First-principles data

Compound	Space group	experiment	Theory	Result
PdTe2	Pa-3, cubic	PdTe2 (Cd(OH)2 (C6) type, P-3m1): density 8.33 g/cm³ (single crystal, pycnometry); PdTe2 (P-3m1): formation enthalpy -75.75 kJ/mol (298.15 K, solution calorimetry); PdTe2 (P-3m1): Sommerfeld coefficient 6 mJ/(mol K²) (from 0.4 to 3 K, from the normal state's heat capacity, on a single crystal)	r2SCAN meta-GGA	energy above the convex hull 43 meV per atom; E_coh per atom 3.17 eV/atom; Fermi-level density of states 0.42 per eV per atom; bare Sommerfeld coefficient 2.97 mJ/(mol K²); density ρ 8.11 g/cm3; SOC-corrected formation energy -0.284 eV/atom
Rb4InNp3S8	R-3m	-	r2SCAN+rVV10	energy above the convex hull 40 meV per atom; E_coh per atom 4.53 eV/atom; Fermi-level density of states 0.16 per eV per atom; bare Sommerfeld coefficient 6.1 mJ/(mol K²); density ρ 5.29 g/cm3; SOC-corrected formation energy -1.658 eV/atom
Mg2ZnGa5	Pbam	-	r2SCAN meta-GGA	energy above the convex hull 78 meV per atom; E_coh per atom 2.43 eV/atom; Fermi-level density of states 0.32 per eV per atom; bare Sommerfeld coefficient 6.16 mJ/(mol K²); density ρ 5.55 g/cm3
La2Ir4CuSi3	P-4m2	-	r2SCAN meta-GGA	energy above the convex hull 41 meV per atom; E_coh per atom 6.38 eV/atom; Fermi-level density of states 0.53 per eV per atom; bare Sommerfeld coefficient 12.5 mJ/(mol K²); density ρ 11.28 g/cm3; SOC-corrected formation energy -0.939 eV/atom
MgZrHg2	P4/mmm, tetragonal	-	r2SCAN meta-GGA	energy above the convex hull 0.0 meV per atom; E_coh per atom 2.34 eV/atom; Fermi-level density of states 0.53 per eV per atom; bare Sommerfeld coefficient 5.00 mJ/(mol K²); density ρ 10.4 g/cm3; SOC-corrected formation energy -0.317 eV/atom
ordered Hf1.5Ti0.5CSe	P3m1, trigonal	-	r2SCAN meta-GGA	energy above the convex hull 8 meV per atom; E_coh per atom 6.78 eV/atom; Fermi-level density of states 0.19 per eV per atom; bare Sommerfeld coefficient 1.80 mJ/(mol K²); density ρ 10.39 g/cm3; SOC-corrected formation energy -1.275 eV/atom
VWPd4	P4/mmm, tetragonal	-	r2SCAN meta-GGA	energy above the convex hull 48 meV per atom; E_coh per atom 5.00 eV/atom; Fermi-level density of states 0.61 per eV per atom; bare Sommerfeld coefficient 8.64 mJ/(mol K²); density ρ 12.35 g/cm3; SOC-corrected formation energy -0.151 eV/atom
FrHg3F9	P6/mmm, hexagonal	-	r2SCAN meta-GGA	energy above the convex hull 27 meV per atom; Fermi-level density of states 0.31 per eV per atom; bare Sommerfeld coefficient 9.4 mJ/(mol K²); density ρ 6.55 g/cm3; SOC-corrected formation energy -1.621 eV/atom
BaLaMn2Se5	P4/mmm	-	r2SCAN+rVV10	energy above the convex hull 66 meV per atom; E_coh per atom 4.56 eV/atom; Fermi-level density of states 0.12 per eV per atom; bare Sommerfeld coefficient 2.43 mJ/(mol K²); density ρ 5.51 g/cm3
AgAu2Zn	Cmmm	-	r2SCAN meta-GGA	energy above the convex hull 36 meV per atom; E_coh per atom 2.92 eV/atom; Fermi-level density of states 0.26 per eV per atom; bare Sommerfeld coefficient 2.48 mJ/(mol K²); density ρ 14.16 g/cm3; SOC-corrected formation energy -0.128 eV/atom
CuAu2ZnAl	P21/m, monoclinic	-	r2SCAN meta-GGA	energy above the convex hull 31 meV per atom; E_coh per atom 3.40 eV/atom; Fermi-level density of states 0.19 per eV per atom; bare Sommerfeld coefficient 2.25 mJ/(mol K²); density ρ 12.04 g/cm3; SOC-corrected formation energy -0.261 eV/atom
TiPdAs	P-62m, hexagonal	-	r2SCAN meta-GGA	energy above the convex hull 36 meV per atom; E_coh per atom 4.67 eV/atom; Fermi-level density of states 0.13 per eV per atom; bare Sommerfeld coefficient 0.90 mJ/(mol K²); density ρ 8.02 g/cm3
NiAuZn2	I4/mmm, tetragonal	-	r2SCAN meta-GGA	energy above the convex hull 36 meV per atom; E_coh per atom 2.96 eV/atom; Fermi-level density of states 0.32 per eV per atom; bare Sommerfeld coefficient 3.04 mJ/(mol K²); density ρ 11.83 g/cm3; SOC-corrected formation energy -0.222 eV/atom
famatinite Cu3SbS4	I-42m	density 4.687 g/cm³ (famatinite, 299 K, X-ray density), formation enthalpy -248 kJ/mol (powder, 298 K, EMF)	r2SCAN meta-GGA	energy above the convex hull 15 meV per atom; E_coh per atom 3.57 eV/atom; Fermi-level density of states 0.12 per eV per atom; bare Sommerfeld coefficient 2.32 mJ/(mol K²); density ρ 4.72 g/cm3; SOC-corrected formation energy -0.308 eV/atom
PdH	Fm-3m	cohesive energy 3.29 eV per atom	r2SCAN meta-GGA	energy above the convex hull 51 meV per atom; E_coh per atom 3.28 eV/atom; Fermi-level density of states 0.22 per eV per atom; bare Sommerfeld coefficient 1.06 mJ/(mol K²); density ρ 10.34 g/cm3
RhSn	Pnma, orthorhombic	-	r2SCAN meta-GGA	energy above the convex hull 0.0 meV per atom; E_coh per atom 4.84 eV/atom; Fermi-level density of states 0.39 per eV per atom; bare Sommerfeld coefficient 1.84 mJ/(mol K²); density ρ 9.81 g/cm3; SOC-corrected formation energy -0.484 eV/atom